First-principles data

| formula | space group | case | method | volume [Å³/atom] | measured |
|---|---|---|---|---|---|
| PbSe<sub>0.743</sub>Te<sub>0.257</sub> | Fm-3m, no. 225 | statistically disordered mixed crystal | r2SCAN+rVV10 | 30.3 | - |
| CaLiSb | Pnma, no. 62 | - | r2SCAN+rVV10 | 24.2 | - |
| Al<sub>2</sub>Ag<sub>6</sub>Ca<sub>3</sub>Sr | R3m, no. 160 | - | hybrid DFT (HSE06) | 22.7 | - |
| high-pressure orthorhombic iron tetraphosphide | - | - | DFT (r2SCAN) | 14.1 | volume = 14.13 Å³/atom (diffraction) |
| RhNb<sub>2</sub>Ta<sub>3</sub> | P4/mmm, no. 123 | - | DFT (PBEsol) | 16.9 | - |
| CrHfP | P-62m, no. 189 | - | MACE-MPA-0 (machine-learned potential) | 14.3 | - |
| ScZnCuO<sub>3</sub> | P3m1, no. 156 | - | rev-vdW-DF2 | 10.9 | - |
| AlCsSe<sub>3</sub> | Cc, no. 9 | +1.6% biaxial strain parallel to (001) | AM05 | 34.9 | - |
| Pb<sub>2</sub>LiBrCl<sub>4</sub> | C2/m, no. 12 | - | r2SCAN+rVV10 | 24.8 | - |
| MnTh6Cl15 | Im-3m | - | r2SCAN+rVV10 | 30.7 | - |
| TlY<sub>7</sub>Sc<sub>8</sub>O<sub>32</sub> | Cm, no. 8 | - | DFT (r2SCAN) | 11.7 | - |
| LaRhGa4 | Cmcm | - | DFT (r2SCAN) | 19.1 | - |
| TeSe2 | R-3m | - | r2SCAN+D3(BJ) | 27.5 | - |
| Ir<sub>6</sub>RhNi | P4/mmm, no. 123 | - | DFT (r2SCAN) | 13.8 | - |
| Sc<sub>2</sub>SeSF<sub>2</sub> | Pmm2, no. 25 | superlattice, 3/3 stacking | PET-MAD-S 1.6 (machine-learned potential) | 14.5 | - |
| trigonal selenium | P3<sub>1</sub>21, no. 152 | +1.5% uniaxial strain parallel to [1-100] | MACE-MPA-0+D3(BJ) (machine-learned potential) | 28.9 | unstrained Se (P3121): volume = 26.10 Å³/atom (diffraction) |
| B4P3Sb | Amm2 | +1.5% uniaxial strain along [100] | DFT (PBEsol) | 13.2 | - |
| CsK2Cu3As2 | R-3m | - | PBEsol+D3 | 24.3 | - |
| CoReTb | Cmcm, no. 63 | - | DFT (r2SCAN) | 17.3 | - |
| MgSc<sub>3</sub>C<sub>4</sub> | Immm, no. 71 | - | DFT (r2SCAN) | 12.1 | - |
| C<sub>6</sub>H<sub>8</sub>N<sub>10</sub>O<sub>10</sub> | P-1, no. 2 | - | r2SCAN+D3(BJ) | 9.8 | volume = 10.11 Å³/atom (173 K, diffraction) |
| LuSc4 | I4/mmm | - | hybrid DFT (HSE06) | 26.5 | - |
| W<sub>3</sub>NbS<sub>7</sub>Se | P3m1, no. 156 | -0.75% biaxial strain parallel to (0001) | r2SCAN+D3(BJ) | 18.3 | - |
| Ga<sub>4</sub>CaO<sub>7</sub> | C2/c, no. 15 | +0.5% uniaxial strain parallel to [010] | DFT (r2SCAN) | 13.7 | unstrained Ga4CaO7 (C2/c): volume = 13.36 Å³/atom (diffraction) |